compound  symmetry  case  functional  remark  calculated lowest direct bandgap [eV]  measured
AsNO  P32  -  DFT-PBEsol  -  2.308  -
tetragonal bismuth oxytelluride  I4/mmm  -  DFT-HSE06  doubtful  1.718  -
LiNbO3-type zinc metatitanate  R3c  -0.8% uniaxial strain along [1-100]  DFT-PBEsol  -  2.882  unstrained ZnTiO3 (R-3): band gap 3.1 eV
LiTcO4  Cmcm  on the lattice of LiMnO4  DFT-r2SCAN  -  3.203  -
rhombohedral Cs3Rb2CuBiSb  R3m  at 4 GPa  DFT-r2SCAN  -  1.528  -
trigonal CsGaCdCl6  P312  -  DD-PBE0  -  6.711  -
orthorhombic ordered Sn0.25Ge0.75Te  Pmmm  at 1 GPa  B3LYP  -  0.513  -
Mg3Cd3Se2Te4  P3m1  -  DFT-PBEsol  -  0.896  -
scheelite-type calcium molybdate  I4_1/a  -  LC-ωPBE  -  10.63  band gap 3.87 eV (powder, optical band gap)
Cd5SSe3Te  R3m  (11-20) surface, 8.6 Å film  DFT-HSE06  -  2.164  -
monoclinic Cs2SrSn2Se2S2  C2/m  -  DD-PBE0  -  2.055  -
trigonal lithium hexafluorostannate  P-31m  -  DFT-PBEsol  -  5.283  -